Simulation summary

Crystal & Symmetry & Case & Functional & Remark & Volume [Å³ per atom] & lab value \\
\hline
SrGa$_4$O$_7$ & C2/c & -0.75% uniaxial strain along [010] & CHGNet 0.3.0 (machine-learned potential) & - & 14.7 & unstrained SrGa4O7 (C2/c): volume = 14.11 Å³/atom (diffraction) \\
V6N & P-31m & - & HSE & - & 12.1 & - \\
AlNbO$_4$ & P2$_1$2$_1$2 & -1% biaxial strain in the (100) plane & optPBE-vdW & - & 10.3 & - \\
AlSnGe$_2$C$_3$N & Pm & - & GGA-PBEsol & - & 12.6 & - \\
Sc2Co3Si5 & C2/c & - & r²SCAN & - & 13.6 & - \\
Mn$_8$Pt$_7$B & I4/mmm & - & r²SCAN & - & 14.3 & - \\
RbPbMn$_2$I$_8$ & P-3 & - & r2SCAN+U+rVV10 & - & 41.7 & - \\
ScTiAu$_2$ & Pmm2 & 1 + 1 superlattice & rMS-RPBEl & doubtful & 18.3 & - \\
MoPt$_3$ & P6$_3$/mmc & - & EAM (force field) & - & 15.5 & - \\
Mn$_2$IrBr$_8$ & C2/m & - & r2SCAN+U+rVV10 & - & 27.4 & - \\
Cm$_2$Se$_2$S & Cmcm & - & r2SCAN+rVV10 & - & 25.8 & - \\
LaPtGe2 & Cmcm & - & HSE & - & 21.0 & - \\
K3As4OBr2Cl4F7 & P1 & - & HSE & - & 26.1 & - \\
ordered In$_{0.6}$Ga$_{0.4}$P$_{0.4}$As$_{0.6}$ & Cm & - & SevenNet-0 (machine-learned potential) & - & 25.7 & - \\
Ni$_2$Ir & I4/mmm & - & r²SCAN & - & 12.0 & - \\
Hf$_3$Ir$_6$Zn$_2$Ga & Immm & - & r²SCAN & - & 15.5 & - \\
Mg$_2$BeSTe$_2$ & Imm2 & - & HSE & - & 25.9 & - \\
TiTcB$_2$ & Pnma & - & r²SCAN & - & 10.6 & - \\
ordered GaGeTe$_{0.5}$S$_{0.5}$ & P2/m & - & rev-vdW-DF2 & - & 25.5 & - \\
Ba3GeO5 & P-43m & - & rigid-ion Morse (force field) & - & 19.9 & - \\
RuPt4 & R-3m & - & r²SCAN & - & 14.9 & - \\
Hg$_2$Zn$_4$S$_3$Se$_3$ & P3m1 & -1% uniaxial strain along [0001] & r²SCAN & - & 23.1 & - \\
Li3TaO4 & Pmn21 & - & r²SCAN & - & 11.2 & Li3TaO4 (C2/c): volume = 9.43 Å³/atom (293 K, diffraction) \\
Ti$_6$Ni$_7$ & I4/mmm & - & r²SCAN & - & 13.1 & - \\
ordered Mg$_{8.5}$Zn$_{2.5}$GaSe$_{12}$ & Pm & - & HSEsol & - & 25.1 & - \\
Fe$_3$As & Pm-3n & - & r²SCAN & - & 12.4 & - \\
SmPO$_4$ & P2$_1$/c & - & revPBE+D3 & - & 12.0 & volume = 11.76 Å³/atom (diffraction) \\
Pd$_4$Pt$_2$Ge$_3$ & Amm2 & - & GGA-PBEsol & - & 14.9 & - \\
GaAl$_5$Sb$_6$ & C222 & - & rev-vdW-DF2 & - & 30.1 & - \\
orthorhombic SrH$_2$ & - & - & LAK & - & 15.2 & volume = 14.93 Å³/atom (293 K, diffraction) \\
Lu$_2$O$_2$(CO$_3$) & Cmcm & - & r²SCAN & - & 11.5 & - \\
orthorhombic SrCuO$_2$ & - & - & MACE-MPA-0 (machine-learned potential) & - & 14.7 & - \\